First-principles data

r2SCAN predicts that Hf₂TiPt₉ (P3̄m1) (-2.25% biaxial strain in the (0001) plane) has a unit cell dimension a of 5.504 Å, a lattice constant c of 7.001 Å, a calculated density of 19.54 g/cm^3, a mean nearest-neighbour (NN) spacing of 2.743 Å, a d_min(Hf–first shell) of 2.752 Å and a first-shell Hf bond distance (max.) of 2.837 Å. LDA predicts that Na₂In₂SiS₆ (Cc) has a unit cell dimension a of 11.850 Å, a b-axis lattice constant of 7.657 Å, a lattice constant c of 12.031 Å and a unit-cell angle β of 108.96 °. r2SCAN predicts that GaTaO₄ (Pnc2) has a unit cell dimension a of 4.935 Å, a b-axis lattice constant of 4.637 Å and a lattice constant c of 5.575 Å. PBEsol predicts that a Li-on-Ga substitution (site 1 of 5) in ZnIn₄Ga₅ (P1) (1 in 15) has a unit cell dimension a of 5.748 Å, a b-axis lattice constant of 6.515 Å, a lattice constant c of 6.790 Å, an average distance from the impurity site to the 10 nearest atoms of 2.793 Å and a ΔV_atom/V_atom of -0.582 %. vdW-DF3-opt2 predicts that YTe₃ (Cmcm) has a unit cell dimension a of 4.315 Å, a b-axis lattice constant of 25.532 Å and a lattice constant c of 4.323 Å. r2SCAN gives a Co-on-Ni substitution (site 1 of 3) in Ni₃Cu (Pmm2) (1 in 24) a unit cell dimension a of 2.465 Å, a b-axis lattice constant of 4.057 Å, a lattice constant c of 4.302 Å, an average distance from the impurity site to the 12 nearest atoms of 2.477 Å and a ΔV_atom/V_atom of 0.147 %. r2SCAN gives In₂AlP₂As (I4̄m2) (at 1 GPa) a unit cell dimension a of 4.095 Å, a lattice constant c of 17.39 Å, a calculated density of 4.480 g/cm^3, a mean nearest-neighbour (NN) spacing of 2.479 Å, a d_min(Al–first shell) of 2.398 Å and a first-shell Al bond distance (max.) of 2.398 Å. HSE06 gives a Se-on-Al substitution in MgAl₂O₄ (Cmcm) (1 in 12) a unit cell dimension a of 2.810 Å, a b-axis lattice constant of 9.234 Å, a lattice constant c of 9.524 Å, an average distance from the impurity site to the 6 nearest atoms of 2.198 Å and a ΔV_atom/V_atom of 3.991 %. r2SCAN+rVV10 predicts that BN (Fmm2) has a unit cell dimension a of 2.502 Å, a lattice constant c of 4.327 Å, a calculated density of 2.312 g/cm^3, a mean nearest-neighbour (NN) spacing of 1.443 Å and an avg. distance from N to its 3 NNs of 1.443 Å. When BN (cubic, F-43m) is measured, the density is 3.48 g/cm³ (theoretical full density). r2SCAN predicts that Ti₂PtCuAl₂ (P6̄m2) has a unit cell dimension a of 4.346 Å, a lattice constant c of 5.482 Å, a calculated density of 7.561 g/cm^3 and a mean nearest-neighbour (NN) spacing of 2.583 Å. r2SCAN gives ordered Ta₀.₅Nb₀.₅Co₂Al₃ (I4/mmm) a unit cell dimension a of 4.007 Å, a lattice constant c of 19.42 Å, a calculated density of 7.151 g/cm^3, a mean nearest-neighbour (NN) spacing of 2.510 Å, a d_min(Co–first shell) of 2.442 Å and a first-shell Co bond distance (max.) of 2.458 Å. AM05 gives CoF₂ (P4₂/mnm) a unit cell dimension a of 4.668 Å and a lattice constant c of 3.135 Å. Measurements on it find a = 4.695, c = 3.179 Å (rutile). PBEsol gives PbSnSe2 (P-1) a unit cell dimension a of 4.250 Å, a b-axis lattice constant of 7.374 Å and a lattice constant c of 11.24 Å. r2SCAN predicts that Sn₃GeSi₂ (Cm) has a unit cell dimension a of 14.15 Å, a b-axis lattice constant of 4.251 Å and a lattice constant c of 6.057 Å. r2SCAN gives Cd₄Hg₃SeTe₆ (P1) a unit cell dimension a of 4.611 Å, a b-axis lattice constant of 10.27 Å and a lattice constant c of 11.26 Å. PBEsol gives Mn₂Ga₅ (P4/mbm) (at 3 GPa) a unit cell dimension a of 8.623 Å, a lattice constant c of 2.637 Å, a calculated density of 7.766 g/cm^3, a mean nearest-neighbour (NN) spacing of 2.571 Å, a d_min(Ga–first shell) of 2.541 Å and a first-shell Ga bond distance (max.) of 2.817 Å. In experiments on Mn2Ga5 (P4/mbm) at ambient pressure, a = 8.859, c = 2.709 Å (293 K, diffraction). r2SCAN gives TeO₂ (Ima2) a unit cell dimension a of 6.877 Å, a b-axis lattice constant of 13.07 Å, a lattice constant c of 4.473 Å, a calculated density of 5.273 g/cm^3, a mean nearest-neighbour (NN) spacing of 1.882 Å and a d_min(O–first shell) of 1.857 Å. When TeO2 (P41212) is measured, the density is 5.89 g/cm³ (288 to 298 K). r2SCAN gives In7Sn5 (Pmm2) a unit cell dimension a of 3.438 Å, a b-axis lattice constant of 10.33 Å and a lattice constant c of 9.058 Å. rev-vdW-DF2 predicts that SrGe₂P₂ (R3̄m) has a unit cell dimension a of 3.903 Å, a lattice constant c of 25.31 Å, a calculated density of 4.399 g/cm^3 and a mean nearest-neighbour (NN) spacing of 2.636 Å. BLYP predicts that defect chalcopyrite CdIn₂Te₄ has a unit cell dimension a of 6.614 Å and a lattice constant c of 13.069 Å. As measured, it has a = 6.205, c = 12.41 Å (defect chalcopyrite, 298 K). HSE06 predicts that B2 IrAl (Pm-3m) has a unit cell dimension a of 2.984 Å. Measurements on it find a = 2.983 Å (CsCl type). r2SCAN predicts that Ca₂ScPt₄Al₃ (P4̄m2) has a unit cell dimension a of 4.255 Å and a lattice constant c of 10.76 Å. r2SCAN predicts that Co7Ni2Cu (P3m1) has a unit cell dimension a of 2.473 Å, a lattice constant c of 20.29 Å, a calculated density of 9.174 g/cm^3, a mean nearest-neighbour (NN) spacing of 2.446 Å, a d_min(Ni–first shell) of 2.469 Å and a first-shell Ni bond distance (max.) of 2.488 Å. rVV10 predicts that ordered Hf₀.₅Ti₀.₅SeTe (P2/m) (-2% uniaxial strain along [010]) has a unit cell dimension a of 6.598 Å, a b-axis lattice constant of 3.698 Å, a lattice constant c of 6.625 Å, a calculated density of 6.574 g/cm^3, a mean nearest-neighbour (NN) spacing of 2.698 Å and a d_min(Hf–first shell) of 2.681 Å. r2SCAN gives Cu6GeO8 (Fm-3m) (at 6 GPa) a unit cell dimension a of 8.919 Å, a calculated density of 5.449 g/cm^3, a mean nearest-neighbour (NN) spacing of 1.894 Å and an average distance from the Ge site to its 8 nearest neighbors of 2.111 Å. r2SCAN predicts that NbN (Pm3̄m) has a unit cell dimension a of 4.243 Å, a calculated density of 6.972 g/cm^3, a mean nearest-neighbour (NN) spacing of 2.122 Å and an avg. distance from Nb to its 4 NNs of 2.122 Å. In the lab, NbN (cubic, Fm-3m) shows a density of 8.36 g/cm³ (theoretical (X-ray) density). PBEsol predicts that phase III Na₂SO₄ has a unit cell dimension a of 5.619 Å, a b-axis lattice constant of 8.941 Å, a lattice constant c of 6.951 Å, a calculated density of 2.701 g/cm^3 and a mean nearest-neighbour (NN) spacing of 1.727 Å. In the lab, it shows a = 5.627, b = 8.966, c = 6.974 Å (diffraction, on the paper's own axes) and a density of 2.697 g/cm³ (III, 298 K). r2SCAN gives GeSi3 (P-6m2) (-3% biaxial strain in the (0001) plane) a unit cell dimension a of 3.750 Å, a lattice constant c of 12.90 Å, a calculated density of 3.315 g/cm^3, a mean nearest-neighbour (NN) spacing of 2.325 Å, a d_min(Si–first shell) of 2.316 Å and a first-shell Si bond distance (max.) of 2.399 Å. r2SCAN predicts that In4GaSb2As3 (Cm) (-1% biaxial strain in the (100) plane) has a unit cell dimension a of 22.89 Å, a b-axis lattice constant of 4.343 Å, a lattice constant c of 6.145 Å, a calculated density of 5.625 g/cm^3, a mean nearest-neighbour (NN) spacing of 2.606 Å and a d_min(Sb–first shell) of 2.645 Å. r2SCAN+D3(BJ) gives ordered ScOI₀.₇₅Br₀.₂₅ (Cm) a unit cell dimension a of 18.98 Å, a b-axis lattice constant of 3.836 Å, a lattice constant c of 7.143 Å, a calculated density of 4.504 g/cm^3, a mean nearest-neighbour (NN) spacing of 2.385 Å and a ∠(a, c) of the conventional cell of 92.30 °. r2SCAN gives Cu₇Zn₂ (P6̄2m) a unit cell dimension a of 6.954 Å and a lattice constant c of 2.568 Å. r2SCAN gives Mo₂Ir₃Co₃ (Pm) a unit cell dimension a of 5.340 Å, a b-axis lattice constant of 4.270 Å, a lattice constant c of 5.344 Å, a calculated density of 14.85 g/cm^3, a mean nearest-neighbour (NN) spacing of 2.587 Å and a ∠(a, c) of the conventional cell of 119.8 °.